Simulation summary

As measured, bulk GaN (wurtzite, P63mc) has a band gap of 3.5 eV.
Q: What does PBE0@PBE give for the (10-10) facet of wurtzite GaN in #186 (5.5 Å slab)?
A: The calculated lowest direct band-gap energy E_dir is 3.882 eV.

Task: estimate the DFT-PBEsol result for RbCaAs in #129.
Answer: calculated lowest direct band-gap energy E_dir 1.510 eV

Q: What does GW (G₀W₀@PBE) give for HfPtSi in #216 ((001) biaxial strain, ε = +2.4%)?
A: The calculated lowest direct band-gap energy E_dir is 2.221 eV.

Measurements on bulk AlP (cubic, F-43m) find a smallest direct gap of 3.6 eV (4.2 K, at Γ point).
Task: estimate the AM05 result for the (11-20) facet of wurtzite AlP in #186 (9.6 Å slab).
Answer: calculated lowest direct band-gap energy E_dir 1.835 eV

Q: What does PBE0 give for Ge5Sn3 in P3m1 (remark: doubtful: the step to a band edge, which was taken from another method's bands, may not hold here)?
A: The calculated lowest direct band-gap energy E_dir is 0.289 eV.

Experiment gives unstrained ZnGa2Se4 (I-4) a band gap of 2.47 eV (powder, 295 K, diffuse reflectance).
Q: What does DFT-PBEsol give for ZnGa2Se4 in #82 (using the ZnGa2S4 cell parameters)?
A: The calculated lowest direct band-gap energy E_dir is 1.654 eV.

Q: What does DFT-HSE06 give for CaMg2Sb2 in #164?
A: The calculated lowest direct band-gap energy E_dir is 2.022 eV.

Q: What does DFT (LDA) give for NaZnAs in #129 (using the NaFeAs cell parameters)?
A: The calculated lowest direct band-gap energy E_dir is 0.857 eV.